DFT results

DFT (r2SCAN) gives rhombohedral EuHfP2 (No. 166) an average volume per atom of 21 Å^3/atom.
As measured, Sc (P63/mmc) at ambient pressure has a volume of 25.00 Å³/atom (diffraction). DFT (LDA) gives hcp Sc (P63/mmc) (at 4 GPa) an average volume per atom of 21 Å^3/atom.
DFT (r2SCAN) gives orthorhombic ScHfGaGe3 (No. 38) an average volume per atom of 18 Å^3/atom.
Measurements on unstrained Cu (Fm-3m) find a volume of 11.60 Å³/atom (diffraction). vdW-DF-cx gives copper (Cu) (under biaxial strain of -1.6% in the (001) plane) an average volume per atom of 11 Å^3/atom.
Experimentally, Tl4Ta2Se11 (P-1) has a volume of 28.08 Å³/atom (diffraction). r2SCAN+rVV10 gives triclinic Tl4Ta2Se11 (No. 2) an average volume per atom of 28 Å^3/atom.
DFT (LDA) gives perovskite Ti3AlC an average volume per atom of 14 Å^3/atom.
PBE+U predicts that monoclinic ErGdV2Mn2 (No. 12) has an average volume per atom of 18 Å^3/atom.
DFT (PBEsol) predicts that SrMg2Ga2 (I4/mmm) has an average volume per atom of 24 Å^3/atom.
DFT (r2SCAN) gives orthorhombic Dy2Ir3Ge5 (No. 72) an average volume per atom of 18 Å^3/atom.
r2SCAN+rVV10 gives SrGeSe2 (P21/c) an average volume per atom of 27 Å^3/atom.
DFT (r2SCAN) gives orthorhombic RhF7 (No. 42) an average volume per atom of 15 Å^3/atom.
Measurements on unstrained AgIn2 (I4/mcm) find a volume of 22.17 Å³/atom (diffraction). DFT (PBEsol) predicts that φ-AgIn2 (No. 140) (under biaxial strain of +1% in the (001) plane) has an average volume per atom of 22 Å^3/atom.
In experiments on CaIr2P2 (P3121), the volume is 17.74 Å³/atom (diffraction). DFT (PBE) gives CaIr2P2 (P3121) an average volume per atom of 18 Å^3/atom.
DFT (r2SCAN) gives monoclinic TaNb3Se8 (No. 10) (under uniaxial strain of -1.5% in the [100] direction) an average volume per atom of 22 Å^3/atom.
r2SCAN0 gives CsLiWO4 (I-4) an average volume per atom of 20 Å^3/atom.
DFT (PBE) predicts that tetragonal SnSi3 (No. 115) has an average volume per atom of 24 Å^3/atom.
MACE-MPA-0 (machine-learned potential) gives trigonal ZrSiC2 (No. 156) (under biaxial strain of -1.5% in the (0001) plane) an average volume per atom of 13 Å^3/atom.
DFT (r2SCAN) gives NaLaS2 (Cmmm) an average volume per atom of 25 Å^3/atom.
DFT (r2SCAN) predicts that orthorhombic YSc2AlN4 (No. 65) has an average volume per atom of 11 Å^3/atom.
DFT (PBEsol) gives cubic TiTaCu2 (No. 225) an average volume per atom of 14 Å^3/atom.
Experimentally, unstrained Mg2Si (Fm-3m) has a volume of 21.34 Å³/atom (diffraction). PET-OMAD-S (machine-learned potential) predicts that cubic dimagnesium silicide (under biaxial strain of +1% in the (110) plane) has an average volume per atom of 21 Å^3/atom.
hybrid DFT (HSE06) predicts that orthorhombic Y3O4Cl (No. 63) has an average volume per atom of 17 Å^3/atom.
r2SCAN+rVV10 gives orthorhombic Rb2NiP2 (No. 63) an average volume per atom of 27 Å^3/atom.
SevenNet-0 (machine-learned potential) gives tetragonal InMgBi (No. 129) an average volume per atom of 30 Å^3/atom.